DFT results

r²SCAN+rVV10 run on RbNdS2 (rubidium neodymium sulfide) (R-3m) finished: cell volume per atom = 29.0 Å³ per atom; vs measured: volume 29.06 Å³/atom (293 K, diffraction)
r²SCAN + spin-orbit coupling run on TiMnGa2 intermetallic (P4/mmm) finished: Ti orbital moment for magnetization along the a axis = -0.006 Bohr magnetons
DFT-r2SCAN run on Zr4CuAg intermetallic (P4/mmm) finished: ħω_p (intraband, unscreened) = 3.26 eV, smallest eigenvalue of the unscreened plasma frequency tensor = 2.89 eV, lowest plasmon frequency = 13.18 eV, opaque-surface solar absorptance α_sol = 40 %, VLT (10 nm film) = 18 %, hyperbolic window width = 0.00 eV
DFT-r2SCAN run on ordered Ge0.75Si0.25 (P-4m2) finished: cell volume per atom = 22.1 Å³ per atom
DFT-r2SCAN run on PrIr2B2 (praseodymium iridium boride) (Fddd) finished: interband imaginary permittivity ε″ at 3 eV = 17, interband imaginary permittivity ε″ at 5 eV = 8.5
DFT-r2SCAN run on BaSrHgGe (F-43m), temperature: 300 finished: r2SCAN BTE lattice thermal conductivity along c at 300 K = 0.66 W/mK
HSE06 + spin-orbit coupling run on SrLaCuTe2S (Cmcm) finished: Seebeck coefficient along a at zero doping and T = 600 K = 25 μV/K, Seebeck coefficient along a at zero doping and T = 900 K = -26 μV/K, undoped b-axis Seebeck coefficient at 900 K = -1 μV/K, Seebeck tensor component Scc at 600 K without doping = -374 μV/K, Seebeck tensor component Scc at 900 K without doping = -388 μV/K
DFT-r2SCAN run on MnP-type molybdenum monoarsenide, +2.25% [001]/[010] shear strain finished: calculated bandgap energy = 0.00 eV